Calculated properties

NaSbTeSe (space group Pm) was studied in r2SCAN+rVV10, where its volume equals 29.7 Å³ per atom.
Within HSE06, YGeTe<sub>3</sub> (space group No. 148) is found to have a calculated band gap of 1.41 eV.
TcLi<sub>2</sub>O<sub>3</sub> (space group No. 12) was studied in r2SCAN, where its formation energy equals -2.02 eV per atom.
Tl<sub>2</sub>PoI<sub>6</sub> (space group No. 225) was studied in r2SCAN+rVV10, where its density equals 6.04 g/cm³, its energy above competing phases equals 68 meV/atom and its cohesive energy equals 2.18 eV/atom.
platinum dibromide (space group No. 58) was studied in r2SCAN+D4, where its density equals 7.23 g/cm³ and its energy above competing phases equals 48 meV/atom. As measured, PtBr2 (phase not stated) has a density of 6.65 g/cm³ (298 K).
Within HSE06, platinum(II) sulfate (space group No. 15) is found to have a calculated least direct gap of 3.66 eV.
TlS (space group R-3m) was studied in r2SCAN, where its formation energy equals -0.31 eV per atom. Experiment gives TlS (I4/mcm) a formation enthalpy of -52.72 kJ/mol (298 K).
Ti<sub>2</sub>Hf<sub>2</sub>CN (space group No. 65) was studied in SevenNet-l3i5 (machine-learned potential) (remark: without LO-TO splitting), where its highest zone-center phonon equals 523 cm⁻¹.
Within r2SCAN, PtUGe (space group No. 44) is found to have a volume of 20.1 Å³ per atom. As measured, it has a volume of 19.49 Å³/atom (diffraction).
Within r2SCAN, CsNb3S6 (space group P-62m) is found to have a formation energy of -1.42 eV per atom.
Sc<sub>2</sub>NCl<sub>2</sub> (space group No. 166) was studied in r2SCAN+rVV10, where its magnetic moment equals 0.00 μB per atom.
Within PBE, CV<sub>2</sub> (space group No. 164) is found to have a density of states within about 0.2 eV of the Fermi level of 0.533 states/eV per atom and a mean Fermi velocity of 2.168 10⁵ m/s.